DFT results

| compound | symmetry | observed | theory | remark | result |
|---|---|---|---|---|---|
| elpasolite Rb$_{2}$KScF$_{6}$ | - | volume = 18.34 Å³/atom (300 K, diffraction) | r2SCAN | - | volume 18.4 Å³ per atom |
| α-germanium monotelluride | R3m | - | PBEsol | - | lowest optical phonon at the zone centre (negative if imaginary) 77.78 cm⁻¹ |
| hexagonal lanthanum(III) oxide | - | - | PBEsol | doubtful | hole mass (harmonic mean over directions) 1.560 m_e |
| KCaZr$_{2}$F$_{11}$ | Immm | - | r2SCAN | - | energy of formation -3.97 eV per atom |
| B2 YIr | Pm$\bar{3}$m | formation enthalpy = -132 kJ/mol (powder, direct synthesis calorimetry at 1473 K) | r2SCAN | - | energy of formation -0.86 eV per atom |
| NaNbO$_{2}$ | P6$_{3}$/mmc | - | r2SCAN | - | theoretical Kane energy of the transition across the least direct gap 2.77 eV |
| ZrRhSb | F-43m | - | r2SCAN | - | density 8.40 g/cm³; cohesive energy 5.68 eV/atom |
| Cs2SnBr2Cl4 | I4/mmm | - | optB88-vdW | - | energy of formation -1.73 eV per atom |
| lithium magnesium germanate | Pmn2$_{1}$ | - | r2SCAN | - | density 3.38 g/cm³; energy above competing phases -14 meV/atom; cohesive energy 4.87 eV/atom |
| AgIBr | P-1 | - | LDA | - | density 6.18 g/cm³; states at Fermi level 0.53 per eV per atom |
| Th$_{3}$SiN | Cmcm | - | r2SCAN | - | density 10.49 g/cm³; cohesive energy 6.40 eV/atom; states at Fermi level 0.656 per eV per atom |
| Th6Pb2C | I4/mmm | - | r2SCAN+rVV10 | - | shear modulus 24 GPa; Young's modulus 65 GPa |